Measured properties

compound	unit cell volume (experimental)
Cs2TeI6 (Fm-3m, 36 atoms per cell)	1602 Å³, or 44.49 Å³ per atom
Rb2Se5 (P212121, Z = 4, diffraction)	902.2 Å³, or 32.22 Å³ per atom
Mg(OH)2 (brucite, P-3m1, 5 atoms per cell)	40.93 Å³, or 8.19 Å³ per atom
U2OsC2 (filled MoSi2 type, I4/mmm, 10 atoms per cell)	150.6 Å³, or 15.06 Å³ per atom
Zn2PHO5 (P21212, 36 atoms per cell, diffraction)	402.3 Å³, or 11.17 Å³ per atom
FeTe (NiAs type, P63/mmc, 4 atoms per cell)	70.66 Å³, or 17.66 Å³ per atom
LaIn4Au2 (Pnma, Z = 4, 293 K, diffraction)	636.7 Å³, or 22.74 Å³ per atom
KAl(MoO4)2 (P-3m1, 12 atoms per cell)	188.3 Å³, or 15.69 Å³ per atom
PrNi5 (CaCu5 type, P6/mmm, 6 atoms per cell)	84.24 Å³, or 14.04 Å³ per atom
MoSe2 (hexagonal, P63/mmc, 6 atoms per cell)	120.7 Å³, or 20.12 Å³ per atom
AlAs (F-43m, Z = 4, 298 K)	181.3 Å³, or 22.67 Å³ per atom
As2O3 (P21/c, Z = 4, diffraction)	306.1 Å³, or 15.30 Å³ per atom